We ran r2SCAN+rVV10 shifted to the HSE06 gap on CsAuCl4 [C2/c] and found that its refractive index at long wavelengths is 1.92, its electronic permittivity is 3.68, its refractive index at 589 nm is 2.01, its birefringence at long wavelengths is 0.256, its birefringence at 589 nm is 0.324 and its Abbe number is 12.
We ran r2SCAN+rVV10 shifted to the HSE06 gap on EuHI [P4/nmm] and found that its refractive index at long wavelengths is 2.16, its electronic permittivity is 4.67, its refractive index at 589 nm is 2.30, its birefringence at long wavelengths is 0.032, its birefringence at 589 nm is 0.040 and its onset of direct absorption at 1 per μm is 2.63 eV.
When Cl6K5Na [C2/m] is calculated with r2SCAN+rVV10 shifted to the HSE06 gap, the refractive index at long wavelengths is 1.55, the electronic permittivity is 2.41, the refractive index at 589 nm is 1.57, the birefringence at long wavelengths is 0.000, the birefringence at 589 nm is 0.000 and the Abbe number is 51.
We ran r2SCAN+U shifted to the HSE06 gap on ferric selenate (Fe2(SeO4)3) [R-3] and found that its refractive index at long wavelengths is 1.83, its electronic permittivity is 3.33, its refractive index at 589 nm is 1.88, its birefringence at long wavelengths is 0.001, its birefringence at 589 nm is 0.001 and its Abbe number is 21.
When tellurium disulfide (TeS2) [Pbcn] is calculated with r2SCAN+rVV10 shifted to the HSE06 gap, the refractive index at long wavelengths is 2.98, the electronic permittivity is 8.87, the refractive index at 589 nm is 3.60, the birefringence at long wavelengths is 0.932, the birefringence at 589 nm is 1.519 and the onset of direct absorption at 1 per μm is 2.19 eV.
When M'-lutetium orthotantalate [P2/c] is calculated with r2SCAN shifted to the HSE06 gap, the refractive index at long wavelengths is 2.06, the electronic permittivity is 4.26, the refractive index at 589 nm is 2.10, the birefringence at long wavelengths is 0.100, the birefringence at 589 nm is 0.108 and the Abbe number is 44. Experiment gives it an electronic permittivity of 4.18 (M'-type fergusonite, P2/a, ceramic, 300 K, infrared reflectivity fit).
We ran r2SCAN+rVV10 shifted to the HSE06 gap on K2NaSe4U [P2/m] and found that its refractive index at long wavelengths is 2.31, its electronic permittivity is 5.31, its refractive index at 589 nm is 2.54, its birefringence at long wavelengths is 0.303, its birefringence at 589 nm is 0.439 and its onset of direct absorption at 1 per μm is 2.00 eV.
When HInKSb [R3m] is calculated with r2SCAN+rVV10 shifted to the HSE06 gap, the refractive index at long wavelengths is 2.74, the electronic permittivity is 7.53, the refractive index at 589 nm is 3.12, the birefringence at long wavelengths is 0.537, the birefringence at 589 nm is 0.720 and the onset of direct absorption at 1 per μm is 1.56 eV.
We ran r2SCAN shifted to the HSE06 gap on Ba2Cu2F12Ga [P-1] and found that its refractive index at long wavelengths is 2.02, its electronic permittivity is 4.07, its refractive index at 589 nm is 1.60, its birefringence at long wavelengths is 0.899, its birefringence at 589 nm is 0.349 and its onset of direct absorption at 1 per μm is 0.88 eV.
When AgBiSe2 [P-3m1] is calculated with r2SCAN shifted to the HSE06 gap + spin-orbit coupling, the refractive index at long wavelengths is 4.57, the electronic permittivity is 20.9, the refractive index at 589 nm is 3.91, the birefringence at long wavelengths is 0.086, the birefringence at 589 nm is 1.014 and the onset of direct absorption at 1 per μm is 1.05 eV.
When Hf2MgO6Rb2 [R-3] is calculated with r2SCAN shifted to the HSE06 gap, the refractive index at long wavelengths is 1.80, the electronic permittivity is 3.22, the refractive index at 589 nm is 1.82, the birefringence at long wavelengths is 0.079, the birefringence at 589 nm is 0.084 and the Abbe number is 47.
We ran r2SCAN+U+rVV10 shifted to the HSE06 gap on Br6In2MnZn [P1] and found that its refractive index at long wavelengths is 2.00, its electronic permittivity is 4.01, its refractive index at 589 nm is 2.08, its birefringence at long wavelengths is 0.021, its birefringence at 589 nm is 0.026 and its Abbe number is 17.
When BiKSr [Pnma] is calculated with r2SCAN shifted to the HSE06 gap + spin-orbit coupling, the refractive index at long wavelengths is 2.78, the electronic permittivity is 7.74, the refractive index at 589 nm is 3.66, the birefringence at long wavelengths is 0.076, the birefringence at 589 nm is 0.039 and the onset of direct absorption at 1 per μm is 1.12 eV.
We ran r2SCAN+rVV10 shifted to the HSE06 gap on MoTeSe [R3m] and found that its refractive index at long wavelengths is 3.79, its electronic permittivity is 14.3, its refractive index at 589 nm is 5.02, its birefringence at long wavelengths is 0.812, its birefringence at 589 nm is 1.702 and its onset of direct absorption at 1 per μm is 1.70 eV.
We ran r2SCAN+rVV10 shifted to the HSE06 gap on C15H14O4S [P-1] and found that its refractive index at long wavelengths is 1.78, its electronic permittivity is 3.15, its refractive index at 589 nm is 1.83, its birefringence at long wavelengths is 0.217, its birefringence at 589 nm is 0.246 and its Abbe number is 18.
When CdCs3I4NO3 [Pnma] is calculated with r2SCAN+rVV10 shifted to the HSE06 gap, the refractive index at long wavelengths is 1.82, the electronic permittivity is 3.30, the refractive index at 589 nm is 1.86, the birefringence at long wavelengths is 0.056, the birefringence at 589 nm is 0.062 and the Abbe number is 24.